First-principles data

compound  space group  system  method  remark  result  expt.
KO<sub>2</sub>Sc  P6<sub>3</sub>/mmc  -  r²SCAN  -  wavenumber of the lowest-lying optical phonon at the Brillouin zone centre (negative if imaginary) 76.83 cm⁻¹; average high-frequency dielectric constant 3.611; static refractive index n(0) averaged over directions 1.900; n<sub>e</sub> − n<sub>o</sub> -0.163  -
CoMn<sub>2</sub>S<sub>8</sub>Ti<sub>2</sub>  C2/m  -  r²SCAN  -  calculated density 3.79 g/cc; formation energy ΔE<sub>cp</sub> relative to the most competing phases 60 meV atom⁻¹; E<sub>coh</sub> per atom 4.48 eV atom⁻¹; D(E<sub>F</sub>) 0.25 per eV per atom  -
Au<sub>4</sub>InSn<sub>2</sub>  Pbam  Pt<sub>Au</sub> (next to 2 Au, 2 In and 3 Sn), 1 out of 16  r²SCAN+D3(BJ)  -  energy of substitution -0.49 eV  -
AgBr<sub>9</sub>Mn<sub>2</sub>Rb<sub>3</sub>  P-3m1  -  r²SCAN+U+rVV10  -  μ_0M_s 0.23 T; Fermi-level spin polarization 100 %  -
TiGeO4  I41md  -  r²SCAN  -  bulk modulus B<sub>0</sub> 242 GPa  -
AlC<sub>2</sub>Hf<sub>3</sub> MAX phase  -  neutral V<sub>C</sub>, pure-element reservoirs, 36-atom supercell  PET-MAD-S 1.6 (machine-learned potential)  -  E<sub>form</sub> 2.93 eV  -
ZnSnSbAs  R3m  -  r²SCAN + spin-orbit coupling  The undoped crystal's own electrons and holes change the coefficient by 10 μV/K or more up to 10¹⁹ per cm³ at 300 K, up to 10²⁰ at 600 K and up to 10²⁰ at 900 K, and the second set's often at heavier doping and lower temperature too. Those values, of which some even have their sign reversed, hang on the overlap, and on giving electrons and holes the same relaxation time. r2SCAN can close a real gap. HSE06 gives these bands a gap of 0.24 eV  300 K thermoelectric power (TEP) without doping -47 uV/K; 600 K thermoelectric power (TEP) without doping -62 uV/K; 900 K thermoelectric power (TEP) without doping -61 uV/K  -
Fe3Co4Si  I41/amd  -  r²SCAN  -  DOS within ~0.4 eV of E<sub>F</sub> 0.391 states/eV per atom; spin polarization near the Fermi level -31.20 %; largest atomic spin magnetic moment 3.116 μB; relative energy E<sub>rel</sub> (reference: P4/mmm ordering) -0.538 meV atom⁻¹  -
Ba2Sn3O8  C2/m  -  r²SCAN  -  energy above the ground-state hull 46 meV atom⁻¹; E<sub>coh</sub> per atom 5.09 eV atom⁻¹; calculated density 5.98 g/cc; DFT+SOC formation energy -2.275 eV atom⁻¹  -
K2Mg2AsP  P4mm  C on As's site  r²SCAN+rVV10 with HSE06 band edges  -  ZPL position for hole capture by a center of charge -1 1.18 eV; relaxation energy for hole capture in charge state -1 0.32 eV; average phonon energy for hole capture in charge state -1 40 meV; lower-bound estimate of the Huang–Rhys parameter S for hole trapping in charge state -1 8.1; classical NMP hole-capture barrier (initial charge state -1) 0.57 eV; emission peak energy for radiative hole capture in charge state -1 0.85 eV  -
Cmcm TaB(111) on R-3m Sb2Te2Se(0001)  -  -  r²SCAN+rVV10  this method failed a lab check: work of separation  work of separation W<sub>sep</sub> 1.34 J/m²  -
Na2PbHgBr6  R3  -  r²SCAN+rVV10 shifted to the HSE06 gap  -  photon energy at which the direct absorption coefficient reaches 1 μm⁻¹ 3.11 eV; calculated onset–gap separation (E<sub>onset</sub> − E<sub>gap</sub>) 0.40 eV; photon energy at which the direct absorption coefficient reaches 10 μm⁻¹ 3.11 eV; α at 589 nm (direct transitions only) 0.00 per μm; ideal solar cell efficiency for a 0.5 μm thick absorber with direct absorption only 2.8 %  -
Be<sub>3</sub>RuTi<sub>4</sub>  Im-3m  -  GGA-PBEsol  -  longitudinal wave velocity of the polycrystalline aggregate 7.228 km/s; transverse elastic wave velocity in the polycrystal 4.066 km/s; θ<sub>D</sub> from the mean sound velocity 572.8 K  -
AgLaZn<sub>3</sub>  Cmcm  -  r²SCAN  -  ε<sub>2</sub> at 3 eV excluding the intraband (Drude) term 6.6; ε<sub>2</sub> at 5 eV excluding the intraband (Drude) term 7.2  -
LaNi3Cu2  P6/mmm  -1.2% biaxial strain in the (0001) plane  r²SCAN  -  a-axis lattice constant 4.988 Å; lattice constant c 3.959 Å; calculated density 8.604 g/cc; average nearest-neighbour interatomic distance 2.520 Å; min. Cu–1NN distance 2.448 Å; longest Cu–X distance (X = first-shell neighbor) 2.448 Å  -
Sr2OSe  P4/nmm  -  r²SCAN+rVV10  elastically unstable  elastic tensor component C<sub>11</sub> 48.6 GPa; elastic tensor component C<sub>12</sub> 101 GPa; elastic tensor component C<sub>13</sub> 21.3 GPa; elastic tensor component C<sub>33</sub> 108 GPa; elastic tensor component C<sub>44</sub> 18.1 GPa; elastic tensor component C<sub>66</sub> 45.6 GPa  -
AcAu<sub>3</sub>Si  I4mm  -  r²SCAN  -  atomic volume 21.9 A^3/atom  -
AgBr<sub>4</sub>FTl<sub>4</sub>  Immm  -  HSE06+D3  -  calculated smallest direct band-gap energy E<sub>g</sub>,dir 2.75 eV; calculated energy gap including spin-orbit interaction 2.39 eV; calculated density 6.85 g/cc; formation energy ΔE<sub>cp</sub> relative to the most competing phases 62 meV atom⁻¹  -
Cu<sub>4</sub>ScY  Immm  -  r²SCAN  -  bulk modulus B<sub>0</sub> 93 GPa  -
C<sub>7</sub>H<sub>6</sub>AgF<sub>3</sub>N<sub>4</sub>O<sub>3</sub>S  P2<sub>1</sub>  -  r²SCAN+rVV10  -  electron effective mass m* 2.20 m0  -
FeIr2Cu  R-3m  -  r²SCAN  -  density of states at the Fermi level with spin-orbit coupling 0.79 per eV per atom; cohesive energy including spin-orbit coupling 5.36 eV atom⁻¹  -
BiS<sub>2</sub>  P2<sub>1</sub>  -  HSE06 + spin-orbit coupling  -  relaxation-time-normalized electrical conductivity of the undoped crystal along its most conductive axis at 600 K 0.00067 ×10¹⁸ per Ω m s; relaxation-time-normalized electrical conductivity of the undoped crystal along its most conductive axis at 900 K 0.029 ×10¹⁸ per Ω m s; undoped electrical conductivity over relaxation time along the second principal axis at 600 K 0.00059 ×10¹⁸ per Ω m s; undoped electrical conductivity over relaxation time along the second principal axis at 900 K 0.028 ×10¹⁸ per Ω m s; σ<sub>3</sub>/τ (undoped, 600 K) 0.00032 ×10¹⁸ per Ω m s; σ<sub>3</sub>/τ (undoped, 900 K) 0.013 ×10¹⁸ per Ω m s  -
L11 PtAg  R-3m  (01-12) surface, ending in PtAg over PtAg  r²SCAN  -  outward shift δz of outer Ag atoms with respect to mid-slab 0.24 Å; outward shift δz of outer Pt atoms with respect to mid-slab -0.13 Å  -
β-InSe  -  P<sub>Se</sub>  r²SCAN+rVV10 with HSE06 band edges  -  spectral width of the emission at room temperature (e⁻ capture, initial q = 0) 0.28 eV  -
Ag<sub>2</sub>Ga<sub>2</sub>S<sub>3</sub>Se  C2  V<sub>S</sub>, Wyckoff position 4c at (0.25, 0.23, 0.29), growth conditions giving the defect its lowest formation energy  r²SCAN with HSE06 band edges  -  defect formation energy with E<sub>F</sub> halfway between the VBM and CBM 1.49 eV  -
Na<sub>5</sub>O<sub>6</sub>Os  C2/m  Os-189 Mossbauer data  r²SCAN  -  Os isomer shift relative to a ¹⁸⁹Ir source -1.83 mm/s  -
La<sub>6</sub>NP<sub>2</sub>Te<sub>3</sub>  C2/m  -  r²SCAN+rVV10  -  density of states at the Fermi level 0.47 per eV per atom  -
wurtzite CSi  -  +1.5% (11-20) biaxial strain  r²SCAN  -  atomic volume 10.6 A^3/atom  unstrained CSi (P63mc): volume = 10.34 Å³/atom (diffraction)
V2Se3  P21/m  -  r²SCAN  -  K/μ 1.50; longitudinal sound velocity 4.58 km/s; shear sound velocity 2.72 km/s; v<sub>m</sub> 3.01 km/s; Debye temp. 330 K; amorphous limit of the lattice thermal conductivity 0.76 W/m-K  -
B<sub>4</sub>HoW  Pbam  temp. 300 K  r²SCAN  -  a-axis lattice thermal conductivity 38 W/m-K; lattice thermal conductivity along [010] 33 W/m-K; lattice thermal conductivity κ<sub>l</sub> in the c direction 46 W/m-K  -
rock-salt LaP  -  N<sub>P</sub>, growth conditions giving the lowest defect formation energy  r²SCAN+rVV10 with HSE06 band edges  -  defect formation energy with E<sub>F</sub> halfway between the VBM and CBM 1.07 eV  -
Y6VO12  R-3  -  r²SCAN  -  log-log slope of magnetic moment versus volume 0.35; bulk modulus B 162 GPa  -